DFT results

r²SCAN predicts that La₃Al₄Si₂ (C2/m, No. 12) has a volume of 23.9 Å³/atom.

HSE06+D3 predicts that Sc₂Co (I4/mcm, No. 140) has a volume of 18.5 Å³/atom. When it is measured, the volume is 19.04 Å³/atom (diffraction).

AM05 predicts that Ba₃SnS₄ (Pmm2, No. 25) (at 2 GPa) has a volume of 28.3 Å³/atom.

PET-OMAD-S (machine-learned potential) gives CaZnP (C2/m, No. 12) a volume of 20.5 Å³/atom.

EAM (force field) predicts that C15 TiCo2 (Fd-3m) has a volume of 13.1 Å³/atom. As measured, TiCo2 (Fd-3m) has a volume of 12.55 Å³/atom (diffraction).

r²SCAN gives Sc₃NbO (Pm-3m, No. 221) a volume of 17.4 Å³/atom.

PET-OMat-S+D3(BJ) (machine-learned potential) predicts that Al3B2As5 (Imm2) has a volume of 18.8 Å³/atom.

r²SCAN predicts that Rb₃K₄AgF₈ (C2/m, No. 12) has a volume of 19.5 Å³/atom.

r2SCAN+U gives bismuth nickelate (R-3, No. 148) a volume of 12.6 Å³/atom.

r2SCAN+rVV10 gives LiPdCl₄ (P2₁/c, No. 14) a volume of 20.9 Å³/atom.

PET-OMAD-S (machine-learned potential) predicts that magnesium aluminate (R3m, No. 160) has a volume of 9.5 Å³/atom. As measured, MgAl2O4 (Fd-3m) has a volume of 9.87 Å³/atom (diffraction).

r²SCAN predicts that KTlI₂ (R-3m, No. 166) (at 2 GPa) has a volume of 39.9 Å³/atom.